We ran DFT-PBEsol on Cu2MoO4 in C2/c and found that its enthalpy of formation is -1.29 eV/atom. We ran DFT-r2SCAN on LaTaO4 in C2/c and found that its enthalpy of formation is -3.52 eV/atom. We ran MACE-MPA-0 (machine-learned potential) on InAl2P2As in I-4m2 and found that its enthalpy of formation is -0.44 eV/atom. We ran r2SCAN+rVV10 on BaSr3Bi2O in I4mm and found that its enthalpy of formation is -1.76 eV/atom. When Hf3SiN in Cmcm is calculated with DFT-r2SCAN, the enthalpy of formation is -1.25 eV/atom. When B2 ScPd is calculated with RPBE, the enthalpy of formation is -0.88 eV/atom. When it is measured, the formation enthalpy is -179 kJ/mol, or -0.926 eV/atom. We ran DFT-r2SCAN on Sc3Ru4Sb in R-3m and found that its enthalpy of formation is -0.61 eV/atom. When AgC4O2Br2 in P21/c is calculated with r2SCAN+rVV10, the enthalpy of formation is -0.23 eV/atom. When HfTi5Fe6 in Cmmm is calculated with DFT-r2SCAN, the enthalpy of formation is -0.19 eV/atom. We ran DFT-r2SCAN on NiRuIr4 in Pmmm and found that its enthalpy of formation is 0.01 eV/atom. When AgBi6S9 in C2/m is calculated with r2SCAN+rVV10, the enthalpy of formation is -0.38 eV/atom. When Ti3Co5P4 in Pm is calculated with DFT-r2SCAN, the enthalpy of formation is -0.93 eV/atom. When Ru2SiGe in P3m1 is calculated with DFT-r2SCAN, the enthalpy of formation is -0.41 eV/atom. When Zr12ZnAl3 in P4/mmm is calculated with DFT-r2SCAN, the enthalpy of formation is -0.27 eV/atom. We ran DFT-r2SCAN on Y10RuGa3 in P63/mmc and found that its enthalpy of formation is -0.40 eV/atom. We ran r2SCAN+D3(BJ) on ZrSn2S5Se in P3m1 and found that its enthalpy of formation is -0.99 eV/atom. When LiScAl2 in P4/mmm is calculated with r2SCAN+rVV10, the enthalpy of formation is -0.30 eV/atom. When In3AlN2As2 in Cm is calculated with MS1 (remark: doubtful: it includes the strain energy of another functional's geometry), the enthalpy of formation is -0.15 eV/atom. We ran r2SCAN+U on MnCmTeO6 in C2/c and found that its enthalpy of formation is -2.19 eV/atom. When C6H12N2Te4Sn in C2/c is calculated with DFT-HSE06 (remark: doubtful: it includes the strain energy of another functional's geometry), the enthalpy of formation is 0.02 eV/atom. When HfPtCuIn in F-43m is calculated with DFT (LDA), the enthalpy of formation is -0.60 eV/atom. When TiPd6Pt in P4/mmm is calculated with DFT-r2SCAN, the enthalpy of formation is -0.36 eV/atom. We ran SCAN on MgBi2O6 in P42/mnm (remark: doubtful: it includes the strain energy of another functional's geometry) and found that its enthalpy of formation is -1.35 eV/atom. We ran DFT-r2SCAN on AcAsO4 in P21/c and found that its enthalpy of formation is -2.65 eV/atom. When C7H6ClNO3S in P21/c is calculated with r2SCAN+rVV10, the enthalpy of formation is -0.14 eV/atom. We ran DFT-r2SCAN on Pt2AuZn7 in P3m1 and found that its enthalpy of formation is -0.31 eV/atom. We ran r2SCAN+rVV10 on Sn5AsSe4 in I4/m and found that its enthalpy of formation is -0.35 eV/atom. We ran r2SCAN+U+rVV10 on Cs2RbMn2Cl7 in I4/mmm and found that its enthalpy of formation is -2.02 eV/atom. We ran rev-vdW-DF2 on CuNb3O8 in P21/c and found that its enthalpy of formation is -2.50 eV/atom. We ran DFT-r2SCAN on Na3Ce2TiS6 in C2/m and found that its enthalpy of formation is -1.88 eV/atom. We ran DFT-r2SCAN on Th4P3N2 in C2/m and found that its enthalpy of formation is -1.77 eV/atom. We ran DFT-r2SCAN on Ti4CuGa7Al4 in Immm and found that its enthalpy of formation is -0.41 eV/atom.